When beta-Co2As2O7 in C2/m is calculated with r²SCAN+U, the electron DOS effective mass is 0.38 m_e, the NC (300 K) is 5.9e+18 per cm³, the energy offset of the next same-spin conduction band is 0.74 eV, the hole effective mass is 11 m_e, the hole DOS mass mdh is 18 m_e and the valence-band effective DOS at 300 K is 2e+21 per cm³. We ran r²SCAN on tetragonal TcBa2O4 in I4/mmm and found that its electron DOS effective mass is 1.9 m_e, its NC (300 K) is 6.5e+19 per cm³, its energy offset of the next same-spin conduction band is 0.06 eV, its hole effective mass is 2.0 m_e, its hole DOS mass mdh is 4.0 m_e and its valence-band effective DOS at 300 K is 2e+20 per cm³. When cubic RuHfK2O6 in Fm-3m is calculated with MACE-MPA-0 (machine-learned potential), the softest optical mode frequency at q = 0 (negative if unstable) is 143.8 cm-1. When orthorhombic SnCoTi in Pnma is calculated with r²SCAN, the ⟨μ_spin(Co)⟩ including induced moments is 1.26 μ_B. When triclinic CuAg6Cl8 in P-1 is calculated with r²SCAN+U+rVV10, the formation energy is -0.6 eV per atom. We ran r²SCAN with HSE06 band edges on Zr on La's site in LaCuOS in P4/nmm and found that its number of unpaired spins in charge state +1 is 0.00, its number of unpaired spins in charge state 0 is 1 and its number of unpaired spins in charge state -1 is 0.00. When an orthorhombic Sr3P4(110)/orthorhombic CaZrO3(010) junction is calculated with r²SCAN+rVV10, the work of separation is 1.19 J/m2, the minimum distance across the interface d_min is 2.40 Å and the interface dipole barrier is -0.08 eV. We ran r²SCAN on tetragonal Pd3RhTi4 in P4/mmm and found that its real part ε1 of the complex permittivity for 633 nm light is -4.5 and its absorptive part ε2 of the complex permittivity for 633 nm light is 16. We ran r²SCAN+U on orthorhombic TbCuSO7H3 in Pnma and found that its formation energy is -1.9 eV per atom. We ran r²SCAN+rVV10 with HSE06 band edges on tetragonal ThOS(001) covered by tetragonal Ni3P(110) (remark: this method failed a lab check: a barrier's change between two metals on one substrate) and found that its barrier height ΦBn is -0.05 eV and its barrier height ΦBp is 1.90 eV. When Ba5LaPt4 in C2/m is calculated with r²SCAN, the number of electrons in occupied 5d states per Pt atom is 9.4 and the platinum 5d band centre (filled states only, Fermi level at zero) is -2.93 eV. We ran r²SCAN on a neutral Al vacancy (next to 9 Al and 2 Ni) in RuNiAl12 in Amm2 (28-atom cell, from the pure elements) and found that its defect formation enthalpy ΔHf is 0.2 eV. When monoclinic Zn2La3Si4 in C2/m is calculated with r²SCAN, the resistivity–mean free path product along the worst axis is 35.5 ×10⁻¹⁶ Ω m². We ran HSE12s on Co replacing Mn (site 2 of 3) in monoclinic CrMn4O8 in C2/m (1 of 8 replaced) (remark: not the ground state) and found that its net spin magnetic moment per cell is 34 μ_B and its maximum atom-resolved spin moment is 4.399 μ_B. When hexagonal AlMgY in P-62m is calculated with r²SCAN, the Fermi-level DOS projected onto Y 4d orbitals (per eV per Y atom) is 0.30 and the Fermi-level DOS projected onto Al 3p orbitals (per eV per Al atom) is 0.11. We ran r²SCAN+rVV10 on a (101)-oriented tetragonal SnLi2SiS4 surface in I-42m and found that its E_surf is 0.4 J/m2. When an O monovacancy in monoclinic VScTe2O8 in P21/c (4e site (0.24, 0.57, 0.86)) is calculated with r²SCAN+rVV10 with HSE06 band edges, the (+2/+1) thermodynamic transition level above the valence band edge is 2.55 eV and the (+2/+1) thermodynamic transition level below the conduction band edge is 1.44 eV. We ran r²SCAN and r²SCAN+rVV10 on Sn2SeS3 in Cm (remark: signs depend on the cell's orientation) and found that its electronic contribution to the Pockels coefficient r23 is 0.41 pm/V, its electronic contribution to the Pockels coefficient r42 is 0.45 pm/V, its electronic contribution to the Pockels coefficient r11 is 0.52 pm/V, its electronic contribution to the Pockels coefficient r53 is 0.28 pm/V, its electronic contribution to the Pockels coefficient r31 is 0.25 pm/V and its electronic contribution to the Pockels coefficient r13 is 0.10 pm/V. We ran HISS+SOC on K2Li4LaAcAs4 in C2/m (-0.5% biaxial strain in the (001) plane) and found that its theoretical smallest valence-to-conduction band gap at the same k-point is 1.595 eV. We ran r²SCAN with spin–orbit coupling on holes in AgScCr2O8 in I-4m2 (remark: The undoped crystal's own electrons and holes change the coefficient by 10 μV/K or more up to 10¹⁸ per cm³ at 600 K and up to 10¹⁹ at 900 K, and the second set's often at heavier doping and lower temperature too. Those values, of which some even have their sign reversed, hang on the gap, and on giving electrons and holes the same relaxation time. r2SCAN usually makes a gap too narrow. HSE06 gives these bands a gap of 1.73 eV) and found that its thermopower at 900 K for a doping level of 1e+18 cm⁻³ is -255 μV/K, its thermopower at 900 K for a doping level of 1e+19 cm⁻³ is 251 μV/K, its thermopower at 900 K for a doping level of 1e+20 cm⁻³ is 353 μV/K and its thermopower at 900 K for a doping level of 1e+21 cm⁻³ is 163 μV/K. When Sb replacing Mg in cubic magnesium peroxide (1 of 16 replaced) is calculated with OFR2, the theoretical largest spacing between adjacent energy levels near the Fermi level is 1.472 eV and the theoretical HOMO-LUMO gap is 0.000 eV. As measured, MgO2 (Pa-3) has an optical gap of 4.41 eV (nanostructure, UV-Vis absorption). We ran r²SCAN on cubic IrSrBa2O6 in Fm-3m and found that its E_above_hull is 10 meV per atom, its cohesion energy is 5.31 eV per atom, its crystallographic density Dx is 6.87 g/cm^3 and its DFT+SOC formation energy is -2.309 eV per atom. When CaNb deposited on amorphous SiO2 is calculated with r²SCAN with HSE06 band edges (remark: a learned potential made the glass; doubtful), the barrier height ΦBp is 6.251 eV. When a neutral Ta monovacancy in tetragonal SnTaTi2 in P42/mmc (32 atoms/cell) is calculated with HSE06, the DOS near EF (about ±0.4 eV) is 0.988 states/eV per atom.